In experiments on Na2Te (Fm-3m), the volume is 32.42 Å³/atom (diffraction). r2SCAN-L gives antifluorite Na2Te a mean atomic volume of 32 Å³/atom.

r2SCAN meta-GGA predicts that Zr3SnCN (space group #164) has a 4d-projected electron count per Zr site in the occupied bands of 2.8, an occupied Zr 4d band center relative to the Fermi level of -3.15 eV, a 5s-projected electron count per Sn site in the occupied bands of 1.4, an occupied Sn 5s band center relative to the Fermi level of -7.77 eV, a 5p-projected electron count per Sn site in the occupied bands of 2.7 and an occupied Sn 5p band center relative to the Fermi level of -3.25 eV.

r2SCAN meta-GGA predicts that ordered ScIn0.2Al0.8 (space group #123) has a bulk modulus K of 80 GPa.

r2SCAN meta-GGA predicts that GaNbO4 (space group #12) (-1.5% equibiaxial strain in (001)) has a longest O–X distance (X = first-shell neighbor) of 2.180 Å and a strain component in the direction normal to (001) of 1.194 %.

HSE06 hybrid DFT gives C6H10 (space group #2) a theoretical Eg of 5.8 eV.

r2SCAN+rVV10 gives C8H20CdI4N2 (space group #13) a mean atomic volume of 13 Å³/atom.

r2SCAN with HSE06 band edges predicts that oxygen-site nitrogen in coesite (SiO2) (8f site at (0.21, 0.46, 0.98)) has a photoluminescence linewidth at 300 K for recombination of a conduction-band electron with the defect in charge state 0 of 0.88 eV.

r2SCAN+rVV10 with HSE06 band edges predicts that a cubic YPt2(110) contact to tetragonal barium orthoplumbate (110) (remark: this method failed a lab check: a barrier's change between two metals on one substrate) has a φBn of -0.245 eV and a φBp of 2.65 eV.

r2SCAN meta-GGA gives α-Ti2Be17 a N(EF) of 0.19 per eV per atom.

r2SCAN with HSE06 band edges gives zinc-site iron in ordered Cd0.5Zn0.5O (space group #33) (at the allowed chemical potentials that minimize its formation energy) (remark: further charges may be stable; Its formation energy is below zero at every Fermi level, so either the crystal takes up this defect in bulk, or a competing phase that would limit it isn't listed) a ΔEf(q = +1) with the Fermi energy at the VBM of -2.17 eV.

r2SCAN meta-GGA gives the (0001) surface of Fe3Al2Ge (space group P-3m1) a surface energy γ of 1.6 J/m2.

DFT (PBEsol) predicts that the (100) surface of Fe7Co (space group I4/mmm) (4.0 Å film) has an electron work function of 4.9 eV.

r2SCAN meta-GGA gives AgInCr4Se8 (space group #216) (remark: without LO-TO splitting) an ω_max(Γ) of 290 1/cm.

PET-OMat-S (machine-learned potential) gives Ca2PdAu (space group Fm-3m) (-0.5% biaxial strain in the (110) plane) a mean atomic volume of 23 Å³/atom.

r2SCAN meta-GGA predicts that Gd5Ru2O12 (space group #12) has a percent change in lattice parameter a per 1% change in volume of 0.29, a percentage b-axis strain at 1% volumetric strain of 0.35 and a percentage lattice strain Δc/c at 1% volume dilatation of 0.36.

r2SCAN meta-GGA gives CaNi2Al9 (space group #141) a CIE L* of 85, a colour parameter a* of 0.00, a color parameter b* of 3 and a chroma (C*ab) of 3.

r2SCAN meta-GGA gives In (space group Cmcm) (no spin) a formation enthalpy of 0.0 eV per atom.

r2SCAN meta-GGA gives Li4Ga3Si3O12Cl sodalite an O quadrupolar coupling constant CQ (absolute value) of 4.16 MHz, a highest O NQR frequency of 1.12 MHz and a main component Vzz of the EFG tensor at Cl of 0.00 ×10²¹ V/m².

r2SCAN+U predicts that Sr2MnSbO6 (space group #87) has an elastic shear modulus of 78 GPa and a Young's modulus of 200 GPa.

r2SCAN meta-GGA gives the (001) surface plane of AgInBi (space group #71) (17.6 Å thick layer) a surface energy γ of 0.6 J/m2.

r2SCAN meta-GGA gives a randomly mixed alloy of RhGa0.267In0.733 (space group #221) a formation enthalpy of -0.5 eV per atom.

r2SCAN+rVV10 predicts that NaTlGa2Cl8 (space group #148) has an average Bader volume of Na of 9.3 Å3, an average Bader volume of Tl of 32.3 Å3, an average Bader volume of Ga of 10.8 Å3 and an average Bader volume of Cl of 31.1 Å3.

r2SCAN meta-GGA gives ordered Hf0.5Zr0.5Nb (space group #35) a theoretical density of 9.31 g/cc.

DFT (PBEsol) gives Cd7SSe2Te4 (space group #8) a theoretical largest energy gap near the Fermi level of 0.368 eV and a theoretical occupied-unoccupied gap of 0.368 eV.